Simulation summary

r2SCAN meta-GGA run on GdO(OH) (No. 31) finished: mass per unit volume = 6.93 g cm⁻³, energy relative to competing phases = 33 meV per atom, E_coh = 5.76 eV atom⁻¹
r2SCAN+rVV10 run on Tl2SnO3 (Pnma) finished: mass per unit volume = 7.67 g cm⁻³, energy relative to competing phases = 106 meV per atom, E_coh = 4.03 eV atom⁻¹
r2SCAN meta-GGA run on ordered Ge0.75Si0.25 (No. 156), (0001) biaxial strain, ε = -3% finished: out-of-plane strain ε⊥ for the (0001) orientation = 0.847 %
DFT (PBE) run on cubic Laves phase LaNi2 finished: density of states within about 0.2 eV of the Fermi energy = 0.602 states/eV per atom
r2SCAN meta-GGA run on Ti4PtBi2 (No. 140) finished: mass per unit volume = 9.25 g cm⁻³, E_coh = 4.62 eV atom⁻¹, density of states at the Fermi energy = 0.54 per eV per atom
r2SCAN run on cubic-phase BN containing 10^19.3 Be atoms/cm³ after growth in 10^0 bar of hydrogen at 1700 °C (anion share 1) (remark: hydrogen from H2 or its compound with the anion, whichever gives it the lower chemical potential) finished: log10 of the hole concentration in cm⁻³ = 18.70, log₁₀ of the solute saturation concentration in cm⁻³ = 19.79, supersaturation in energy terms = -0.395 eV
Tersoff (force field) run on 2H-SiC, (10-10) biaxial strain, ε = -1% finished: strain energy per atom = 3.709 meV per atom, mean in-plane stress (negative in compression) = -5.994 GPa
DFT (PBEsol) run on hexagonal Na3Sb (P63/mmc) (remark: without LO-TO splitting) finished: highest-frequency Γ mode without LO–TO splitting = 197 cm-1
r2SCAN meta-GGA run on SrCa2SnS4 (No. 123) finished: volume per atom = 24.7 Å³ per atom
DFT (PBE) run on B1 ZrN, +3.6% (001) biaxial strain, out-of-plane dimension fixed finished: in-plane ρλ product = 7.311 10⁻¹⁶ Ω m², ρλ along the c-axis = 6.757 10⁻¹⁶ Ω m², strain energy per atom = 53.34 meV per atom, mean in-plane stress (negative in compression) = 17.90 GPa
DFT (PBE) run on rocksalt RbBr (remark: without LO-TO splitting) finished: highest-frequency Γ mode without LO–TO splitting = 77 cm-1; vs experimental value: RbBr (Fm-3m): highest zone-centre phonon = 88 cm⁻¹ (film, far-infrared transmission)
SevenNet-l3i5 (machine-learned potential) run on Cs6O2ICl (P-6m2) finished: VRH shear modulus G = 3.35 GPa, VRH-averaged elastic modulus E = 9.29 GPa, highest Gamma-point phonon wavenumber of the calculated cell = 247.0 cm-1, νH = 0.389